compound; space group; system; theory; remark; result; measured
Ti2Au3Zn3; R3m; -; r2SCAN meta-GGA; -; "states at the Fermi level per eV per atom of its element (Ti 3d) 0.79; states at the Fermi level per eV per atom of its element (Au 5d) 0.060; states at the Fermi level per eV per atom of its element (Zn 3d) 0.006"; -
RbTl2U3Se8; Cm; -; r2SCAN+rVV10; -; "mean Bader charge (Rb) 0.82 e; mean Bader charge (Tl) 0.54 e; mean Bader charge (U) 1.99 e; mean Bader charge (Se) -0.99 e"; -
Nb2W5; R-3m; +0.5% biaxial strain in the (0001) plane; HSE06 hybrid DFT; -; calculated band gap 0.00 eV; -
La2Ni2GeSi; P-6m2; -; r2SCAN meta-GGA; -; "lattice constant a 4.083 Å; lattice constant c 8.698 Å"; -
Bi (01-12)–monolayer BiOCl interface; -; -; r2SCAN+rVV10 with HSE06 band edges; this method failed a lab check: a barrier's change between two contacts, against spectra; hole barrier 3.75 eV; -
CaMgIn; P4/nmm; -; r2SCAN meta-GGA; elastically unstable; "elastic constant (C11) 32.1 GPa; elastic constant (C12) 44.9 GPa; elastic constant (C13) 31.7 GPa; elastic constant (C33) 57.6 GPa; elastic constant (C44) 27.9 GPa; elastic constant (C66) 37.9 GPa"; -
BaPbGa2O5; P2; non-spin-polarized; r2SCAN+U; -; energy of formation -2.17 eV/atom; -
In2GaTe4; I-42m; -; r2SCAN+rVV10; elastically unstable; "elastic constant (C11) 48.3 GPa; elastic constant (C12) 13.7 GPa; elastic constant (C13) 15.6 GPa; elastic constant (C33) 14.4 GPa; elastic constant (C44) 15.0 GPa; elastic constant (C66) -12.6 GPa"; -
Ga2SiTe; I-42d; (110) surface plane; r2SCAN+rVV10; -; surface energy 0.81 J/m2; -
a-(SiO2)0.663(MgO)0.301(Al2O3)0.036; -; -; r2SCAN+rVV10; a learned potential made the glass; "harmonic heat capacity (100 K) 0.270 J/(g K); harmonic heat capacity (150 K) 0.436 J/(g K); harmonic heat capacity (200 K) 0.573 J/(g K); harmonic heat capacity (250 K) 0.686 J/(g K); harmonic heat capacity (300 K) 0.778 J/(g K); harmonic heat capacity (400 K) 0.913 J/(g K)"; -
Ru; -; biaxial ε_∥ = +1.6%, (0001) plane; GFN1-xTB (tight binding); -; volume 14.4 Å³/atom; unstrained Ru (P63/mmc): volume = 13.55 Å³/atom (diffraction)
Fr2NaAmBr6; Fm-3m; -; r2SCAN+rVV10; -; site moments (Am) 5.83 μB; -
alpha-Si3N4; -; boron substituting for silicon, 6c site (0.09, 0.83, 0.29), most favorable growth conditions for this defect; r2SCAN with HSE06 band edges; -; formation energy with Fermi level in mid gap 1.20 eV; -
Li3Cu4CrO8; C2/m; -; r2SCAN+U; -; "states at the Fermi level per eV per atom of its element (Cu 3d) 0.14; states at the Fermi level per eV per atom of its element (Cr 3d) 1.02; states at the Fermi level per eV per atom of its element (O 2p) 0.21"; -
LuYRh8B8; P-4m2; (001) surface; r2SCAN meta-GGA; on (001), nearest to Rh and Y; energy of CH4's fragments side by side in r2SCAN 0.38 eV; -
Li2MgBr4; Cmmm; electrons; r2SCAN + SOC; -; "Seebeck coefficient at 300 K (doping 1e+18 per cm³) -352 μV/K; Seebeck coefficient at 300 K (doping 1e+19 per cm³) -167 μV/K; Seebeck coefficient at 300 K (doping 1e+20 per cm³) -47 μV/K"; -